PBEsol gives Ga4P3As (P-4m2) an a-axis length of 3.886 Å, a cell length c of 10.97 Å, a density of 4.481 g/cc and a ⟨dNN⟩ of 2.370 Å.
PET-OMAD, quasi-harmonic to first order (on a structure that the potential relaxed and DFT didn't) gives Mg₂Pd₂In (P4/mbm, #127) a MLIP-predicted CLTE at T = 300 K, averaged over the three axes of 17.2 ×10⁻⁶ K⁻¹, a lattice thermal expansion coefficient (1/a)(da/dT) at 300 K with an ML potential of -7.6 ×10⁻⁶ K⁻¹, a linear thermal expansivity parallel to b at T = 300 K (machine-learned force field) of -7.6 ×10⁻⁶ K⁻¹ and a thermal expansion coefficient along the c axis at 300 K from a machine-learned potential of 66.8 ×10⁻⁶ K⁻¹.
PBE gives rock-salt BN a volume of 5.4 Å³/atom. Measurements on BN (F-43m) find a volume of 5.91 Å³/atom (diffraction).
r²SCAN predicts that NiPS₄ (P1̄, #2) has an E_form of -0.30 eV atom⁻¹.
r²SCAN predicts that LaMgPt (P6̄2m, #189) has a density of 8.43 g/cc, an E_hull (compound itself excluded from the hull) of -33 meV atom⁻¹, a cohesion energy of 4.73 eV atom⁻¹ and a DOS at the Fermi level of 0.79 per eV per atom.
PBEsol predicts that kotulskite (PdTe) (-1.2% uniaxial strain along [0001]) has an intrinsic resistivity at 300 K of 20.8 uOhm cm. In the lab, unstrained PdTe (NiAs-type hexagonal, P63/mmc) shows a resistivity of 61.7 μΩ cm (single crystal, 300 K, four-probe resistivity).
PET-MAD-S 1.6 (machine-learned potential) predicts that hcp Re (P6₃/mmc, #194) (+2.4% biaxial strain in the (0001) plane, other dimensions held) has an E(ε) − E(0) of 30.48 meV atom⁻¹ and a mean in-plane stress σ∥ (positive = tensile) of 13.76 GPa.
LDA (VWN) predicts that NaCl-type SrTe (+1.6% biaxial strain in the (001) plane) has a calculated band gap Eg of 1.60 eV. Experimentally, unstrained SrTe (Fm-3m) has a smallest direct gap of 3.6 eV (optical spectroscopy).
r2SCAN+rVV10 predicts that LaSbTe (P4/nmm, #129) has an E_form of -1.48 eV atom⁻¹.
LDA (VWN) predicts that a 2D sheet of WSSe has a calculated band gap Eg of 1.77 eV.
r²SCAN gives SiN (Pbca, #61) a r2SCAN high-frequency relative permittivity of 4.91.
r2SCAN+rVV10 gives KRh₂As₂ (I4/mmm, #139) a volume of 20.9 Å³/atom.
HSE06 gives ZnTe a calculated min. direct gap of 2.32 eV. Experimentally, ZnTe (F-43m) has a band gap of 2.2 eV (sphalerite).
PBE gives tetragonal PdO (P42/mmc) (at 10 GPa) a lowest q = 0 optical phonon frequency ν_opt (minus sign if imaginary) of 153.3 cm^-1.
r2SCAN+rVV10 predicts that chalcopyrite LiAlTe₂ has a volume of 29.7 Å³/atom.
PBE+D3(BJ) predicts that a sheet of 2H-SnS2 (P-3m1) (3 layers) has an energy of cleavage of 0.33 J m⁻².
PBEsol gives AlB₃N₄ (P4̄3m, #215) (+1.12% shear strain between [110] and [001]) a compression modulus of 316 GPa.
rSCAN predicts that CsAu (Pm3̄m, #221) has a volume of 39.4 Å³/atom. In experiments on it, the volume is 38.71 Å³/atom (diffraction).
r2SCAN+rVV10 gives ZnBeF4 (I41/a) an E_form of -3.01 eV atom⁻¹.
a learned potential, harmonic, on a structure that the potential relaxed and DFT didn't gives Zr₅TiTc₄ (P4/mmm, #123) a lowest Γ-point optical phonon frequency from a machine-learned potential (negative if imaginary) of 38 cm^-1, an ω_max(Γ) (MLIP, no LO-TO splitting) of 307 cm^-1, a lowest vibrational wavenumber among modes that double the unit cell (machine-learned force field, negative when imaginary) of 18 cm^-1, a wavenumber of the largest imaginary mode from a machine-learned force field (written as negative, 0 if absent) of 0 cm^-1, an upper limit of the phonon spectrum predicted by an ML potential of 308 cm^-1 and a MLIP-predicted mean phonon wavenumber of 159 cm^-1.
r²SCAN predicts that Mn2CrO4 (Fd-3m) has a density of 4.89 g/cc, a cohesion energy of 5.04 eV atom⁻¹ and a DOS at the Fermi level of 0.014 per eV per atom.
HSE06 gives NiFeVO₄ (Imma, #74) a max. atomic moment of 3.78 μB and a saturation magnetization of 0.16 T. In experiments on NiFeVO4 (spinel, Fd-3m), the saturation moment per atom is 0.1 μB (0 K).
PBEsol gives zinc-blende AlP (F-43m) a ν_VRH of 0.276, an empirically predicted hardness HV of 6.911 GPa, an aggregate compressional wave velocity VP of 7.933 km s⁻¹, a shear sound speed (polycrystalline) of 4.413 km s⁻¹ and a Debye temperature (elastic) of 534.8 K. In the lab, it shows a Knoop hardness of 500 kgf/mm² (zincblende) and a Debye temperature of 687 K (300 K).
r²SCAN gives AlB2-type UB₂ a density of 12.90 g/cc, a cohesion energy of 6.55 eV atom⁻¹ and a DOS at the Fermi level of 0.656 per eV per atom. Measurements on it find a density of 12.7 g/cm³ (hexagonal) and a cohesive energy of 430.3 kcal/mol (derived from the formation enthalpy).
PBEsol predicts that SnSi₅ (I4̄m2, #119) (-3% biaxial strain in the (001) plane) has an E(ε) − E(0) of 19.17 meV atom⁻¹ and a mean in-plane stress σ∥ (positive = tensile) of -4.744 GPa.
r2SCAN+rVV10 gives Be₂ZrN₂ (P3̄m1, #164) a net magnetic moment μ of 0.00 μB/atom.
r2SCAN fit to orders gives La₂Cr₂O₃Se₂ (I4/mmm, #139) (transition: Néel) a mean-field Néel temperature T_N from energy mapping of 777 K, a Weiss constant from a fit to ordered spin states of -826 K, a magnon bandwidth W from a fit to the energies of magnetic configurations of 123 meV and a magnon velocity from energy mapping of 30.3 km s⁻¹.
r²SCAN predicts that Sr(IO₃)₂·H₂O (C2/c, #15) has an E_form of -1.11 eV atom⁻¹. Measurements on Sr(IO3)2(H2O)1 (phase not stated) find a formation enthalpy of -1310.4 kJ/mol (298 K).
PBEsol predicts that Hf₃NbC₄ (Pm3̄m, #221) has a density of 11.83 g/cc, a ⟨dNN⟩ of 2.281 Å, an a-axis length of 4.562 Å, a mean separation ⟨d⟩ between hafnium and its 6 closest neighbors of 2.281 Å and a mean separation ⟨d⟩ between niobium and its 6 closest neighbors of 2.281 Å.
B3LYP gives Na₃PaF₈ (I4/mmm, #139) a calculated largest energy gap near the Fermi level of 6.969 eV and a calculated energy gap between occupied and unoccupied states of 6.969 eV.
r²SCAN predicts that Ge₃Si (P3m1, #156) (-2.25% biaxial strain in the (0001) plane) has a calculated band gap Eg of 0.30 eV.
r²SCAN gives MgPdCl₄ (P1̄, #2) a density of 3.39 g/cc, an E_hull (compound itself excluded from the hull) of 117 meV atom⁻¹ and a cohesion energy of 3.13 eV atom⁻¹.